Computed values

* monoclinic Rb2Y2PaTe6 (C2/m): HSE06 theoretical band-gap energy 2.01 eV
* monoclinic KCe2Br6 (C2/m): r2SCAN+U Vzz at the K nucleus 0.195 ×10²¹ V/m², asymmetry parameter η of the K EFG tensor 0.19, abs(CQ) for K 0.285 MHz, highest ν_NQR(K) 0.143 MHz
* K2EuSiSe5 (P21/c): r2SCANh atomic volume 28.8 Å3/atom [experiment: volume 28.44 Å³/atom (171 K, diffraction)]
* tetragonal ordered Mg7In0.5Al0.5 (P4/mmm): r2SCAN (remark: metallic, and in good metals electrons carry most of the heat) B/G 1.80, longitudinal sound velocity 5.71 km/s, shear sound velocity 3.23 km/s, mean sound velocity vm 3.59 km/s, θ_Debye 381 K, κ_min 0.86 W/(m K)
* tetragonal Sc2MgAg2 (P4/mbm): r2SCAN scandium 3d density of states at the Fermi energy per eV per scandium atom 1.65, silver 4d density of states at the Fermi energy per eV per silver atom 0.053
* trigonal BaCrAsO6 (P312): r2SCAN+U (remark: without LO-TO splitting) highest optical phonon frequency at Γ 725 1/cm
* trigonal Cs2TcF6 (P-3m1), under +1.5% shear between [1-100] and [0001]: MACE-MPA-0 (machine-learned potential) strain energy 0.090 meV per atom, τ_shear 0.093 GPa
* triclinic C8H6ClN3O (P-1): r2SCAN with spin–orbit coupling hole-band spin splitting 0.00 meV, linear spin-splitting coefficient for holes 0.00 eV Å, CB spin splitting 0.00 meV, conduction-band spin-splitting constant α 0.00 eV Å